According to HSE06, AlVO4 (P-1, No. 2) (temperature: 300) has a c-axis lattice thermal conductivity at 300 K from the Boltzmann transport equation with HSE06 of 7.44 W/mK.
At the HSE06 level, delafossite LaCuO2 (R-3m, No. 166) (temperature: 300) shows a c-axis lattice thermal conductivity at 300 K from the Boltzmann transport equation with HSE06 of 25.02 W/mK.
At the HSE06 level, beta-Li2TiO3 (C2/c) (temperature: 300) shows a c-axis lattice thermal conductivity at 300 K from the Boltzmann transport equation with HSE06 of 2.05 W/mK. In experiments on it, the thermal conductivity is 3 W/(m K) (polycrystal, 300 K, laser flash diffusivity and heat capacity).
According to HSE06, Cu4GeO4 (I41/a, No. 88) (temperature: 300) has a c-axis lattice thermal conductivity at 300 K from the Boltzmann transport equation with HSE06 of 0.98 W/mK.